Within r2SCAN meta-GGA, pyrochlore gadolinium stannate is found to have a G-modulus of 98.6 GPa, a Young's modulus of elasticity of 251 GPa, a Poisson ratio of 0.27, a density of 7.67 g/cm^3, a modulus of hydrostatic compression of 184 GPa and a universal anisotropy index A^U of 0.00. When it is measured, the bulk modulus is 193 GPa (polycrystal, ultrasonic resonance).

Na2Sr3I8 (space group C2/m) was studied in r2SCAN meta-GGA, where its G-modulus equals 4 GPa and its Young's modulus of elasticity equals 10 GPa.

CdK4P2 (space group #166) was studied in r2SCAN meta-GGA, where its G-modulus equals 9 GPa and its Young's modulus of elasticity equals 22 GPa.

AlB2-type zirconium diboride was studied in r2SCAN meta-GGA, where its G-modulus equals 239 GPa and its Young's modulus of elasticity equals 540 GPa. In the lab, ZrB2 (P6/mmm) shows a shear modulus of 221 GPa and a Young's modulus of 450 GPa (ceramic).

Within r2SCAN meta-GGA, CsNdTa2O7 (space group P4/mmm) is found to have a G-modulus of 49.3 GPa, a Young's modulus of elasticity of 124 GPa, a Poisson ratio of 0.26, a density of 7.27 g/cm^3, a modulus of hydrostatic compression of 78.7 GPa and a universal anisotropy index A^U of 2.4.

Within r2SCAN meta-GGA, Ni6Zn5Al (space group P2/m) is found to have a G-modulus of 75 GPa and a Young's modulus of elasticity of 196 GPa.

Within r2SCAN meta-GGA, Pd4Ti2HfAs4 (space group #6) is found to have a G-modulus of 54.4 GPa, a Young's modulus of elasticity of 144 GPa, a Poisson ratio of 0.33, a density of 8.84 g/cm^3, a modulus of hydrostatic compression of 136 GPa and a universal anisotropy index A^U of 0.23.

Within r2SCAN meta-GGA, Zr3Nb2Ir3 (space group P63/mcm) is found to have a G-modulus of 72.4 GPa, a Young's modulus of elasticity of 193 GPa, a Poisson ratio of 0.33, a density of 11.7 g/cm^3, a modulus of hydrostatic compression of 194 GPa and a universal anisotropy index A^U of 0.30.

Within r2SCAN+rVV10, C16H10N4 (space group #2) is found to have a G-modulus of 7.0 GPa, a Young's modulus of elasticity of 18.1 GPa, a Poisson ratio of 0.30, a density of 1.55 g/cm^3, a modulus of hydrostatic compression of 11.7 GPa and a universal anisotropy index A^U of 10.

SnOsTaLi (space group #216) was studied in r2SCAN meta-GGA, where its G-modulus equals 88.5 GPa, its Young's modulus of elasticity equals 229 GPa, its Poisson ratio equals 0.30, its density equals 13.1 g/cm^3, its modulus of hydrostatic compression equals 188 GPa and its universal anisotropy index A^U equals 0.55.

Within r2SCAN+rVV10, SnAuAgBaSe4 (space group #5) is found to have a G-modulus of 12.4 GPa, a Young's modulus of elasticity of 33.2 GPa, a Poisson ratio of 0.34, a density of 6.41 g/cm^3, a modulus of hydrostatic compression of 32.1 GPa and a universal anisotropy index A^U of 1.1.

Within r2SCAN+D4, rhombohedral antimony(III) telluride is found to have a G-modulus of 19 GPa and a Young's modulus of elasticity of 46 GPa. When it is measured, the shear modulus is 18 GPa (polycrystal, 300 K, resonant ultrasound) and the Young's modulus is 45 GPa (polycrystal, 300 K, resonant ultrasound).

Within r2SCAN meta-GGA, CuCo2Ge2 (space group #51) is found to have a G-modulus of 92 GPa and a Young's modulus of elasticity of 235 GPa.

Within r2SCAN meta-GGA, Y8Zn2Ga (space group C2/m) is found to have a G-modulus of 20.6 GPa, a Young's modulus of elasticity of 54.5 GPa, a Poisson ratio of 0.32, a density of 5.02 g/cm^3, a modulus of hydrostatic compression of 49.9 GPa and a universal anisotropy index A^U of 3.2.

FeTa2O6 (space group P42/mnm) was studied in r2SCAN+U, where its G-modulus equals 88.2 GPa, its Young's modulus of elasticity equals 231 GPa, its Poisson ratio equals 0.31, its density equals 8.15 g/cm^3, its modulus of hydrostatic compression equals 205 GPa and its universal anisotropy index A^U equals 1.1. As measured, it has a density of 7.9 g/cm³ (tapiolite).

triplite manganese(II) phosphate fluoride was studied in r2SCAN+U, where its G-modulus equals 43.9 GPa, its Young's modulus of elasticity equals 116 GPa, its Poisson ratio equals 0.33, its density equals 3.87 g/cm^3, its modulus of hydrostatic compression equals 111 GPa and its universal anisotropy index A^U equals 0.24.